First-principles data

compound & space group & system & functional & remark & result & lab value \\
\hline
orthorhombic Ba$_{2}$YScS$_{5}$ & Cmc2$_{1}$, orthorhombic & - & r²SCAN+rVV10 & - & avg. Bader vol. (Ba) 25.9 Å³; avg. Bader vol. (Y) 14.8 Å³; avg. Bader vol. (Sc) 10.9 Å³; avg. Bader vol. (S) 31.3 Å³ & - \\
amorphous Fe56B27Ge11C6 & - & - & DFT (r2SCAN) & a learned potential made the glass & mass density 7.01 g/cm3 & - \\
glassy Ge–Te–Se (26 at.% Ge, 31 at.% Te and 43 at.% Se) & - & - & r²SCAN+rVV10 & a learned potential made the glass & mean Z*_Ge 2.38 e; mean Z*_Se -1.34 e; mean Z*_Te -0.14 e & - \\
orthorhombic Y$_{5}$Sn$_{2}$Si$_{2}$ & Cmce, orthorhombic & - & DFT (r2SCAN) & - & bulk modulus K 64 GPa & - \\
trigonal RbBaHf$_{6}$N$_{9}$ & P312, trigonal & - & DFT (r2SCAN) & - & shear modulus of elasticity 79 GPa; Young modulus 201 GPa & - \\
Co2FeAl & P4/mmm & - & DFT-PBEsol & - & electron-phonon resistivity at 300 K 5.3 micro-ohm cm & - \\
PaSbS4 & C2/m & - & r²SCAN+rVV10 & - & energy above the convex hull 57 meV per atom; cohesive energy of the solid 4.77 eV/atom; ρ 5.02 g/cm3; formation energy per atom including spin-orbit coupling -1.118 eV/atom & - \\
Bi (0001) contact to monolayer HfS$_{2}$ & - & - & r²SCAN+rVV10 with HSE06 band edges & this method failed a lab check: a barrier's change between two contacts, against spectra & electron barrier height 0.228 eV; hole barrier height 1.83 eV & - \\
orthorhombic RbCuHfSe$_{2}$S & Cmcm, orthorhombic & at 300 K & DFT (r2SCAN) & - & κ$_{lat}$ (a axis) 2.9 W/(m·K); phonon thermal conductivity along b 0.56 W/(m·K); lattice part of the thermal conductivity along c 2.7 W/(m·K) & - \\
tetragonal ZrCoRu$_{2}$B & P4/mmm, tetragonal & - & DFT (r2SCAN) & - & C$_{abs}$/V of a small sphere in water (400–700 nm) 6.7 μm²/μm³; C$_{abs}$/V of a small sphere in water (700–1350 nm) 4.1 μm²/μm³ & - \\
Tl5CrSe4 & C2/m & - & r²SCAN+rVV10 & - & volume per atom 27.7 Å3/atom & - \\
CuNpO4 & P21/c & - & r²SCAN+U & - & net magnetization 0.00 Bohr magnetons per atom & - \\
C15 GdAl$_{2}$ & - & - & BLYP & - & second-order elastic constant C$_{33}$ 137 GPa; second-order elastic constant C$_{44}$ 44.0 GPa; second-order elastic constant C$_{66}$ 44.0 GPa & C44 = 64.61 GPa (4 K, measured elastic constants) \\
monoclinic GaRuO$_{4}$ & P2$_{1}$/c, monoclinic & - & hybrid DFT (HSE06) & - & computed minimum vertical gap between the valence and conduction bands 1.79 eV & - \\
tetragonal WSi$_{2}$ (001) grown on cubic LaNi$_{2}$ (100) & - & - & r²SCAN+rVV10 & - & work of interfacial separation 3.95 J/m²; smallest cross-interface atomic separation 2.20 Å; work function difference (WSi$_{2}$ minus LaNi$_{2}$) 1.77 eV & - \\
Sr2Au2MgO2Se2 & I4/mmm & - & r²SCAN+D3(BJ)-ATM & - & volume per atom 18.1 Å3/atom & - \\
monoclinic TiTa$_{2}$Te$_{6}$ & C2/m, monoclinic & - & r²SCAN+rVV10 & - & formation energy -0.53 eV/atom & - \\
Zr8Bi2S & C2/m & - & DFT (r2SCAN) & - & interband contribution to ε$_{2}$ at 3 eV 15; interband contribution to ε$_{2}$ at 5 eV 9.5 & - \\
C7H5ClN4 & P-1 & - & DFT (r2SCAN) & - & r²SCAN energy gap without spin-orbit interaction 3.12 eV & - \\
Y2FeNi9 & Cmmm & - & DFT (r2SCAN) & - & unscreened plasma frequency 3.93 eV; r.m.s. Fermi speed 3.41 ×10⁵ m/s; interconnect figure of merit ρλ 13.0 ×10⁻¹⁶ Ω m²; ħω_p,min 3.85 eV; max. plasma freq. 3.99 eV; product of bulk resistivity and mean free path (ρ$_{0λ}$) along the optimal axis 12.9 ×10⁻¹⁶ Ω m² & - \\
rhombohedral Ti$_{6}$NbMoC$_{4}$ & R3m, rhombohedral & neutral C vacancy defect (next to 1 Mo, 1 Nb and 4 Ti), 24-atom cell, from the pure elements & DFT-PBEsol & - & formation energy E$_{f}$ 2.57 eV & - \\
Ti6Fe5Ir & Cmmm & - & DFT (r2SCAN) & - & unscreened plasma frequency 3.86 eV; r.m.s. Fermi speed 4.15 ×10⁵ m/s; interconnect figure of merit ρλ 14.8 ×10⁻¹⁶ Ω m²; ħω_p,min 3.76 eV; max. plasma freq. 3.99 eV; product of bulk resistivity and mean free path (ρ$_{0λ}$) along the optimal axis 14.0 ×10⁻¹⁶ Ω m² & - \\
Cr3Ti3Nb2O16 & P1 & - & r²SCAN+U shifted to the HSE06 gap & - & refractive index in the long-wavelength limit 2.28; electronic dielectric constant 5.22; refractive index n (λ = 589 nm) 2.49; long-wavelength refractive-index anisotropy 0.250; Δn at 589 nm 0.496; threshold energy for direct absorption of 1 per micrometer 1.95 eV & - \\
hexagonal Zr$_{2}$TaB$_{6}$ & P6/mmm, hexagonal & - & DFT (r2SCAN) & - & bulk modulus K 266 GPa & - \\
monoclinic HfTa$_{4}$Fe & C2/m, monoclinic & - & hybrid DFT (HSE06) & doubtful & volume per atom 18.0 Å3/atom & - \\
tetragonal TiPtAu & P4/nmm, tetragonal & - & DFT (r2SCAN) & - & mean interband ε″ (800–2500 nm) 11 & - \\
Ba$_{2}$YCu$_{4}$O$_{8}$ (Y124) & - & - & DFT (r2SCAN) & - & Ba 5d contribution to N(E$_{F}$) in states per eV per Ba atom 0.012; Y 4d contribution to N(E$_{F}$) in states per eV per Y atom 0.005; Cu 3d contribution to N(E$_{F}$) in states per eV per Cu atom 0.25; O 2p contribution to N(E$_{F}$) in states per eV per O atom 0.13 & - \\
monoclinic HfZrPtTe$_{5}$S & Cm, monoclinic & - & BLYP & doubtful: it includes the strain energy of another functional's geometry & formation energy -0.67 eV/atom & - \\
tetragonal Fe$_{5}$Ni$_{2}$ & I4/mmm, tetragonal & - & DFT (r2SCAN) & - & volume per atom 11.5 Å3/atom & - \\
amorphous Al$_{2}$O$_{3}$/largely disordered Tl$_{3}$Nb interface & - & - & DFT (r2SCAN) & a learned potential made the glass; this method failed its lab check & WF_eff 3.975 eV & - \\
MnZnSe2 & P-4m2 & - & DFT (LDA) & not the ground state & formation energy -0.20 eV/atom & - \\
tetragonal CaTe$_{2}$ & I4/mcm, tetragonal & - & HSE06 + SOC & - & thermoelectric power of the undoped crystal at 600 K -19 μV/K; thermoelectric power of the undoped crystal at 900 K -32 μV/K & - \\